When AlCoMn2 (F-43m) (-3% equibiaxial strain in (110)) is calculated with PBEsol (remark: doubtful), the net moment is 0.50 μB per atom. In experiments on unstrained AlCoMn2 (F-43m), the saturation moment per atom is 0.5 μB (polycrystal, 5 K, SQUID magnetometry). When In3Sr5 (P63/mcm) is calculated with r2SCAN, the net moment is 0.00 μB per atom. When Cs2Mn(CO3)2 (R-3m) is calculated with r²SCAN+U, the net moment is 0.00 μB per atom. We ran r2SCAN on PtYSr2O6 (P21/c) and found that its net moment is 0.10 μB per atom. We ran r2SCAN on Gd2IrO5 (P-1) (remark: the magnetic order is undecided) and found that its net moment is 0.00 μB per atom. We ran r2SCAN on HfTiAu2 (C2/m) (+1.2% uniaxial strain along [100]) and found that its net moment is 0.41 μB per atom. We ran r2SCAN on Zn2FeY3 (P4/mmm) and found that its net moment is 0.25 μB per atom. We ran rVV10 on AlRuCl6 (R-3m) (uniaxial strain ∥ [0001]: +1%) (remark: not the ground state) and found that its net moment is 0.00 μB per atom. When PtNbTi2 (Ama2) is calculated with r2SCAN, the net moment is 0.00 μB per atom. When OsAsTe (P21/c) is calculated with r2SCAN, the net moment is 0.00 μB per atom. We ran r2SCAN on Ga4V3Hf2 (P21/c) and found that its net moment is 0.10 μB per atom. When PbAg2TlF8 (P2/m) is calculated with r2SCAN, the net moment is 0.08 μB per atom.